Formula; Space group; System; Functional; Remark; Result; measured
Bi4Se3; C2/m; -; rev-vdW-DF2; -; cell volume per atom 32.5 A^3/atom; Bi4Se3 (R-3m): volume 30.08 Å³/atom (diffraction)
SnGe4C(010) surface; Cm; t_film = 7.6 Å; EV93; -; surface ionisation energy 4.10 eV; -
Ti5Ir3; P4/mmm; -; r2SCAN meta-GGA; -; "C11 262 GPa; C12 179 GPa; C13 171 GPa; C33 243 GPa; C44 118 GPa; C66 106 GPa"; -
CdZn3S3Se; Pmm2; -; r2SCAN meta-GGA; -; "lowest q = 0 optical phonon frequency ν_opt (minus sign if imaginary) 55.24 cm⁻¹; ⟨ε∞⟩ 5.714; polarization-averaged long-wavelength refractive index 2.390"; -
Ca2P2S6; P21/c; -; HSE06 hybrid DFT; -; "ion-clamped dielectric constant 4.75; refractive index (RI) 2.18; refractive index anisotropy (Δn) 0.027; below-bandgap Fresnel reflectance 0.138; electronic dipole polarizability 29.4 Å³ per formula unit"; -
ordered BaIn2.5Al1.5; P-4m2; -; r2SCAN meta-GGA; -; cell volume per atom 27.6 A^3/atom; -
Sr2Ga3Si2; C2/m; -; r2SCAN meta-GGA; -; "shortest Si–Si distance 2.37 Å; shortest Ga–Si bond length 2.52 Å; shortest Sr–Si bond length 3.22 Å"; -
CuPtF6; Cc; -; HSE06 hybrid DFT; -; largest sphere-integrated Cu moment magnitude 0.84 μ_B; -
Ni2Ge(BO3)2; R-3; -; r²SCAN+U+rVV10; -; ΔE to next VB (same spin) 1.00 eV; -
K3PdHg2; Pnma; -; r2SCAN meta-GGA; -; cell volume per atom 36.0 A^3/atom; -
Hf5N4; I4/m; -; LDA (VWN); doubtful: the k-mesh, or the interpolation on it, may be too coarse; N(E) within ~0.2 eV of EF 0.435 states/eV per atom; -
AgCl(110) on a La2Zr2O7(110) substrate; -; -; r²SCAN+rVV10 with HSE06 band edges; -; "valence band offset of AgCl with respect to La2Zr2O7 1.41 eV; conduction band offset of AgCl with respect to La2Zr2O7 -1.78 eV"; -
SrIrGe3; I4mm; uniaxially strained by +0.75% along [110]; MACE-MPA-0 (machine-learned potential); -; "E_strained − E_unstrained 0.281 meV/atom; axial stress under uniaxial loading (tensile positive) 0.576 GPa"; -
Sn3(PO4)F3; R3; -; r2SCAN meta-GGA; -; "powder d_eff 1.00 pm/V; largest nonlinear optical coefficient d with fundamental and second harmonic polarised in the same direction 1.46 pm/V; Miller's delta 0.074 pm/V"; -
Ti5Se8; C2/m; -; r2SCAN meta-GGA; -; density of states at the Fermi energy 0.40 per eV per atom; -
BeHg3S4; I-42m; -; DFT-LDA; -; directional harmonic mean hole mass ⟨1/mh*⟩⁻¹ 0.143 m₀; -